Simulation summary

formula; symmetry; case; method; remark; total magnetic moment per atom [μ_B/atom]; lab value
brizziite (sodium antimonate); -; -; hybrid DFT (HSE06); -; 0.00; -
HfV3O8; Cmmm; -; DFT (PBEsol); -; 0.25; -
spinel ZnCr2S4; Fd-3m; -1.5% uniaxial strain along [001], other dimensions held; PBE0; -; 0.86; unstrained ZnCr2S4 (Fd-3m): saturation moment per atom 0.8571 μB (single crystal, in a saturating field, 1.5 K, pulsed-field magnetisation)
AlCr3O6; #146; -; r2SCAN+U; -; 0.30; -
AlGa3Sm; #119; -; DFT (r2SCAN); 4f moments left out; 0.00; -
Ge3La3Lu2; #193; -; DFT (r2SCAN); -; 0.27; -
vanadium(III) fluoride; #62; -; r2SCAN+U; -; 0.50; -
NiRhSn4; #123; -; DFT (r2SCAN); -; 0.00; -
Fe3Al; P63/mmc; -; DFT (r2SCAN); -; 1.83; Fe3Al (Fm-3m): saturation moment per atom 1.3 μB
BReTi; #63; -; DFT (r2SCAN); -; 0.00; -
AlCl6NaRb2; #225; -; DFT (PBEsol); -; 0.00; -
Ag3NiF6; P-1; -; r2SCAN+U; the magnetic order is undecided; 0.10; -
AlCl4Hg; #2; -; r2SCAN+D4; -; 0.00; -
Fe(SO4)F; C2/c; -; r2SCAN+U; -; 0.00; -
BiO2Tl; #25; -; DFT (r2SCAN); -; 0.00; -
NaCl-type calcium telluride; -; -; r2SCAN+rVV10; -; 0.00; -